Formula & Space group & experiment & Functional & CV(298 K) from r2SCAN harmonic phonons [J/(mol K)] \\
\hline
AlYO3 & Pnma & heat capacity = 91.3 J/(mol K) (298 K, quoted from Aggarwal et al.) & r²SCAN, harmonic, at constant volume & 90.0 \\
KAs & P212121 & - & r²SCAN, harmonic, at constant volume & 48.4 \\
Sc2TaC2 & C2/c & - & r²SCAN, harmonic, at constant volume & 96.5 \\
CaIr2Si2 & I4/mmm & - & r²SCAN, harmonic, at constant volume & 110.0 \\
orthorhombic Zn2BaAs2 & - & - & r²SCAN, harmonic, at constant volume & 120.0 \\
Zn2Ti3O & P4132 & - & r²SCAN, harmonic, at constant volume & 131.4 \\
AlLu3SrSiO9 & P21/c & - & r²SCAN, harmonic, at constant volume & 278 \\
ordered In0.5Al0.5As & P-4m2 & - & r²SCAN, harmonic, at constant volume & 45.8 \\